[r2SCAN meta-GGA] Cu6Ga2N (Fm-3m): lowest optical phonon frequency at Γ (imaginary shown as negative) = 61.68 cm⁻¹, linear CTE α_avg (300 K) = 17.49 ×10⁻⁶ K⁻¹, heat-capacity-weighted average of the mode Grüneisen parameters at 300 K = 2.251, constant-pressure heat capacity (Cp) at 300 K = 219.87 J/(mol K), entropy at 298.15 K = 343.62 J/(mol K)
[r2SCAN meta-GGA] ScAlN2 (C2/m): lowest optical phonon frequency at Γ (imaginary shown as negative) = 207.2 cm⁻¹, linear CTE α_avg (300 K) = 6.204 ×10⁻⁶ K⁻¹, heat-capacity-weighted average of the mode Grüneisen parameters at 300 K = 1.395, constant-pressure heat capacity (Cp) at 300 K = 69.48 J/(mol K), entropy at 298.15 K = 52.68 J/(mol K)
[r2SCAN meta-GGA] tetragonal AgAl₃As₂Se₂ (#115): lowest optical phonon frequency at Γ (imaginary shown as negative) = 37.48 cm⁻¹, linear CTE α_avg (300 K) = 5.343 ×10⁻⁶ K⁻¹, heat-capacity-weighted average of the mode Grüneisen parameters at 300 K = 0.679, constant-pressure heat capacity (Cp) at 300 K = 181.04 J/(mol K), entropy at 298.15 K = 257.28 J/(mol K)
[DFT (PBEsol)] orthorhombic Ni₂Ta (#71): lowest optical phonon frequency at Γ (imaginary shown as negative) = 176.5 cm⁻¹, linear CTE α_avg (300 K) = 8.139 ×10⁻⁶ K⁻¹, α⊥c(300 K) = 7.738 ×10⁻⁶ K⁻¹, αc at 300 K = 8.942 ×10⁻⁶ K⁻¹, heat-capacity-weighted average of the mode Grüneisen parameters at 300 K = 1.850, constant-pressure heat capacity (Cp) at 300 K = 72.60 J/(mol K)
[PET-OMAD-S (machine-learned potential)] orthorhombic CN₃Ti₄ (#47): lowest optical phonon frequency at Γ (imaginary shown as negative) = 202.4 cm⁻¹, linear CTE α_avg (300 K) = 6.103 ×10⁻⁶ K⁻¹, heat-capacity-weighted average of the mode Grüneisen parameters at 300 K = 1.635, constant-pressure heat capacity (Cp) at 300 K = 142.64 J/(mol K), entropy at 298.15 K = 110.16 J/(mol K)
[PET-OMAD-S (machine-learned potential)] monoclinic BeMgSe₂ (#8): lowest optical phonon frequency at Γ (imaginary shown as negative) = 59.47 cm⁻¹, linear CTE α_avg (300 K) = 6.164 ×10⁻⁶ K⁻¹, heat-capacity-weighted average of the mode Grüneisen parameters at 300 K = 0.633, constant-pressure heat capacity (Cp) at 300 K = 86.88 J/(mol K), entropy at 298.15 K = 112.60 J/(mol K)
[DFT (PBEsol)] tetragonal BNbO₄ (#141): lowest optical phonon frequency at Γ (imaginary shown as negative) = 142.8 cm⁻¹, linear CTE α_avg (300 K) = 3.081 ×10⁻⁶ K⁻¹, α⊥c(300 K) = 3.148 ×10⁻⁶ K⁻¹, αc at 300 K = 2.947 ×10⁻⁶ K⁻¹, heat-capacity-weighted average of the mode Grüneisen parameters at 300 K = 0.880, constant-pressure heat capacity (Cp) at 300 K = 90.42 J/(mol K)
[DFT (PBEsol)] MgTaRuIr (F-43m): lowest optical phonon frequency at Γ (imaginary shown as negative) = 156.2 cm⁻¹, linear CTE α_avg (300 K) = 6.277 ×10⁻⁶ K⁻¹, heat-capacity-weighted average of the mode Grüneisen parameters at 300 K = 1.736, constant-pressure heat capacity (Cp) at 300 K = 92.32 J/(mol K), entropy at 298.15 K = 117.12 J/(mol K)
[PET-OMAD-S (machine-learned potential)] HfTaC2 (P4/mmm): lowest optical phonon frequency at Γ (imaginary shown as negative) = 152.3 cm⁻¹, linear CTE α_avg (300 K) = 6.135 ×10⁻⁶ K⁻¹, α⊥c(300 K) = 6.257 ×10⁻⁶ K⁻¹, αc at 300 K = 5.893 ×10⁻⁶ K⁻¹, heat-capacity-weighted average of the mode Grüneisen parameters at 300 K = 1.834, constant-pressure heat capacity (Cp) at 300 K = 75.16 J/(mol K) [observed: HfTaC2 (alloy, Fm-3m): linear thermal expansion coefficient 7.41 10⁻⁶/K (95.7% dense, 298 to 2273 K)]
[PET-OMAD-S (machine-learned potential)] stannite-type Cu₂GeSe₄Zn: lowest optical phonon frequency at Γ (imaginary shown as negative) = 62.66 cm⁻¹, linear CTE α_avg (300 K) = 7.367 ×10⁻⁶ K⁻¹, heat-capacity-weighted average of the mode Grüneisen parameters at 300 K = 0.804, constant-pressure heat capacity (Cp) at 300 K = 190.40 J/(mol K), entropy at 298.15 K = 296.56 J/(mol K)
[DFT (PBEsol)] tetragonal Co₂HfSi₂ (#139), at 2 GPa: lowest optical phonon frequency at Γ (imaginary shown as negative) = 146.2 cm⁻¹, linear CTE α_avg (300 K) = 7.220 ×10⁻⁶ K⁻¹, heat-capacity-weighted average of the mode Grüneisen parameters at 300 K = 1.685, constant-pressure heat capacity (Cp) at 300 K = 108.25 J/(mol K), entropy at 298.15 K = 120.25 J/(mol K)
[r2SCAN meta-GGA] cubic OSc₆Sn₂ (#225): lowest optical phonon frequency at Γ (imaginary shown as negative) = 105.6 cm⁻¹, linear CTE α_avg (300 K) = 12.17 ×10⁻⁶ K⁻¹, heat-capacity-weighted average of the mode Grüneisen parameters at 300 K = 1.576, constant-pressure heat capacity (Cp) at 300 K = 220.68 J/(mol K), entropy at 298.15 K = 296.55 J/(mol K)
[r2SCAN meta-GGA] tetragonal HfTe₄ (#124): lowest optical phonon frequency at Γ (imaginary shown as negative) = 58.84 cm⁻¹, linear CTE α_avg (300 K) = 12.10 ×10⁻⁶ K⁻¹, heat-capacity-weighted average of the mode Grüneisen parameters at 300 K = 0.866, constant-pressure heat capacity (Cp) at 300 K = 123.60 J/(mol K), entropy at 298.15 K = 221.00 J/(mol K)
[PET-OMAD-S (machine-learned potential)] tetragonal CaGaN (#129): lowest optical phonon frequency at Γ (imaginary shown as negative) = 91.35 cm⁻¹, linear CTE α_avg (300 K) = 16.96 ×10⁻⁶ K⁻¹, α⊥c(300 K) = -0.003 ×10⁻⁶ K⁻¹, αc at 300 K = 50.88 ×10⁻⁶ K⁻¹, heat-capacity-weighted average of the mode Grüneisen parameters at 300 K = 1.835, constant-pressure heat capacity (Cp) at 300 K = 66.33 J/(mol K)
[r2SCAN meta-GGA] TiO2(B) (TiO2) (C2/m): lowest optical phonon frequency at Γ (imaginary shown as negative) = 129.8 cm⁻¹, linear CTE α_avg (300 K) = 3.333 ×10⁻⁶ K⁻¹, heat-capacity-weighted average of the mode Grüneisen parameters at 300 K = 0.783, constant-pressure heat capacity (Cp) at 300 K = 55.08 J/(mol K), entropy at 298.15 K = 49.08 J/(mol K) [observed: TiO2 (P42/mnm): standard entropy 50.1 J/(mol K) (polycrystal, 298.15 K, relaxation calorimetry); TiO2 (phase not stated): linear thermal expansion coefficient 8.7 10⁻⁶/K (ceramic, 293 to 1273 K), Grüneisen parameter 1.28; TiO2 (rutile, P42/mnm): heat capacity 56.7 J/(mol K)]
[r2SCAN meta-GGA] B20 CoSi (P213): lowest optical phonon frequency at Γ (imaginary shown as negative) = 207.8 cm⁻¹, linear CTE α_avg (300 K) = 8.221 ×10⁻⁶ K⁻¹, heat-capacity-weighted average of the mode Grüneisen parameters at 300 K = 1.848, constant-pressure heat capacity (Cp) at 300 K = 42.50 J/(mol K), entropy at 298.15 K = 39.54 J/(mol K) [observed: linear thermal expansion coefficient 11.1 10⁻⁶/K (293 to 1073 K), heat capacity 10.6 cal/(mol K) (293 K), standard entropy 10.3 cal/(mol K) (single crystal, 298 K)]
[r2SCAN meta-GGA] cubic CSnTi₃ (#221): lowest optical phonon frequency at Γ (imaginary shown as negative) = 168.5 cm⁻¹, linear CTE α_avg (300 K) = 8.386 ×10⁻⁶ K⁻¹, heat-capacity-weighted average of the mode Grüneisen parameters at 300 K = 1.650, constant-pressure heat capacity (Cp) at 300 K = 111.80 J/(mol K), entropy at 298.15 K = 140.20 J/(mol K)
[r2SCAN meta-GGA] cubic Lu₂PdPt (#225): lowest optical phonon frequency at Γ (imaginary shown as negative) = 71.25 cm⁻¹, linear CTE α_avg (300 K) = 12.06 ×10⁻⁶ K⁻¹, heat-capacity-weighted average of the mode Grüneisen parameters at 300 K = 2.123, constant-pressure heat capacity (Cp) at 300 K = 101.88 J/(mol K), entropy at 298.15 K = 192.72 J/(mol K)
[r2SCAN meta-GGA] monoclinic AsMoP (#12): lowest optical phonon frequency at Γ (imaginary shown as negative) = 152.3 cm⁻¹, linear CTE α_avg (300 K) = 7.950 ×10⁻⁶ K⁻¹, heat-capacity-weighted average of the mode Grüneisen parameters at 300 K = 1.610, constant-pressure heat capacity (Cp) at 300 K = 68.85 J/(mol K), entropy at 298.15 K = 77.31 J/(mol K)
[r2SCAN meta-GGA] cubic TaW₃ (#223): lowest optical phonon frequency at Γ (imaginary shown as negative) = 96.11 cm⁻¹, linear CTE α_avg (300 K) = 4.926 ×10⁻⁶ K⁻¹, heat-capacity-weighted average of the mode Grüneisen parameters at 300 K = 1.716, constant-pressure heat capacity (Cp) at 300 K = 98.16 J/(mol K), entropy at 298.15 K = 143.68 J/(mol K)
[r2SCAN meta-GGA] cubic CaCdCuLa (#216): lowest optical phonon frequency at Γ (imaginary shown as negative) = 57.87 cm⁻¹, linear CTE α_avg (300 K) = 17.02 ×10⁻⁶ K⁻¹, heat-capacity-weighted average of the mode Grüneisen parameters at 300 K = 1.504, constant-pressure heat capacity (Cp) at 300 K = 101.96 J/(mol K), entropy at 298.15 K = 189.64 J/(mol K)
[r2SCAN meta-GGA] tetragonal Al₂BaS₄ (#97): lowest optical phonon frequency at Γ (imaginary shown as negative) = 45.82 cm⁻¹, linear CTE α_avg (300 K) = 13.10 ×10⁻⁶ K⁻¹, α⊥c(300 K) = 17.11 ×10⁻⁶ K⁻¹, αc at 300 K = 5.069 ×10⁻⁶ K⁻¹, heat-capacity-weighted average of the mode Grüneisen parameters at 300 K = 0.986, constant-pressure heat capacity (Cp) at 300 K = 153.02 J/(mol K)
[r2SCAN meta-GGA] cubic AuCa₂Sb (#225): lowest optical phonon frequency at Γ (imaginary shown as negative) = 44.43 cm⁻¹, linear CTE α_avg (300 K) = 22.56 ×10⁻⁶ K⁻¹, heat-capacity-weighted average of the mode Grüneisen parameters at 300 K = 2.145, constant-pressure heat capacity (Cp) at 300 K = 101.24 J/(mol K), entropy at 298.15 K = 186.96 J/(mol K)
[PET-OMAD-S (machine-learned potential)] tetragonal Ag₂GaInS₄ (#82): lowest optical phonon frequency at Γ (imaginary shown as negative) = 29.55 cm⁻¹, linear CTE α_avg (300 K) = 4.410 ×10⁻⁶ K⁻¹, heat-capacity-weighted average of the mode Grüneisen parameters at 300 K = 0.495, constant-pressure heat capacity (Cp) at 300 K = 184.08 J/(mol K), entropy at 298.15 K = 289.20 J/(mol K)
[DFT (PBEsol)] Al4PAs2Sb (Pmm2): lowest optical phonon frequency at Γ (imaginary shown as negative) = 65.25 cm⁻¹, linear CTE α_avg (300 K) = 3.670 ×10⁻⁶ K⁻¹, heat-capacity-weighted average of the mode Grüneisen parameters at 300 K = 0.498, constant-pressure heat capacity (Cp) at 300 K = 175.92 J/(mol K), entropy at 298.15 K = 220.72 J/(mol K)
[PET-OMAD-S (machine-learned potential)] A15 Mo₃Sn (#223): lowest optical phonon frequency at Γ (imaginary shown as negative) = 112.4 cm⁻¹, linear CTE α_avg (300 K) = 6.685 ×10⁻⁶ K⁻¹, heat-capacity-weighted average of the mode Grüneisen parameters at 300 K = 1.881, constant-pressure heat capacity (Cp) at 300 K = 94.12 J/(mol K), entropy at 298.15 K = 119.04 J/(mol K)
[PET-OMAD-S (machine-learned potential)] cubic In₂LiPt (#225): lowest optical phonon frequency at Γ (imaginary shown as negative) = 113.8 cm⁻¹, linear CTE α_avg (300 K) = 16.70 ×10⁻⁶ K⁻¹, heat-capacity-weighted average of the mode Grüneisen parameters at 300 K = 2.088, constant-pressure heat capacity (Cp) at 300 K = 96.96 J/(mol K), entropy at 298.15 K = 153.96 J/(mol K)
[r2SCAN meta-GGA] trigonal Ge₂O₆Zr (#162): lowest optical phonon frequency at Γ (imaginary shown as negative) = 195.8 cm⁻¹, linear CTE α_avg (300 K) = 4.399 ×10⁻⁶ K⁻¹, heat-capacity-weighted average of the mode Grüneisen parameters at 300 K = 1.095, constant-pressure heat capacity (Cp) at 300 K = 160.65 J/(mol K), entropy at 298.15 K = 134.28 J/(mol K)
[PET-OMAD-S (machine-learned potential)] trigonal Ir₂Ru (#164): lowest optical phonon frequency at Γ (imaginary shown as negative) = 101.0 cm⁻¹, linear CTE α_avg (300 K) = 6.625 ×10⁻⁶ K⁻¹, α⊥c(300 K) = 6.345 ×10⁻⁶ K⁻¹, αc at 300 K = 7.185 ×10⁻⁶ K⁻¹, heat-capacity-weighted average of the mode Grüneisen parameters at 300 K = 2.524, constant-pressure heat capacity (Cp) at 300 K = 72.09 J/(mol K)
[DFT (PBEsol)] alpha-MgH2 (P42/mnm): lowest optical phonon frequency at Γ (imaginary shown as negative) = 182.3 cm⁻¹, constant-pressure heat capacity (Cp) at 300 K = 36.15 J/(mol K), entropy at 298.15 K = 32.70 J/(mol K) [observed: heat capacity 35.4 J/(mol K) (298.15 K, evaluated compilation), standard entropy 31 J/(mol K) (298 K)]
[PET-OMAD-S (machine-learned potential)] T2-Al₂C₂Mg (#164): lowest optical phonon frequency at Γ (imaginary shown as negative) = 223.5 cm⁻¹, linear CTE α_avg (300 K) = 11.44 ×10⁻⁶ K⁻¹, α⊥c(300 K) = 7.385 ×10⁻⁶ K⁻¹, αc at 300 K = 19.55 ×10⁻⁶ K⁻¹, heat-capacity-weighted average of the mode Grüneisen parameters at 300 K = 1.797, constant-pressure heat capacity (Cp) at 300 K = 90.45 J/(mol K)
[DFT (PBEsol)] monoclinic NbO₄Sc (#12): lowest optical phonon frequency at Γ (imaginary shown as negative) = 82.11 cm⁻¹, ε∞ (isotropic average) = 4.677, linear CTE α_avg (300 K) = 2.120 ×10⁻⁶ K⁻¹, heat-capacity-weighted average of the mode Grüneisen parameters at 300 K = 0.453, constant-pressure heat capacity (Cp) at 300 K = 113.40 J/(mol K), entropy at 298.15 K = 110.88 J/(mol K)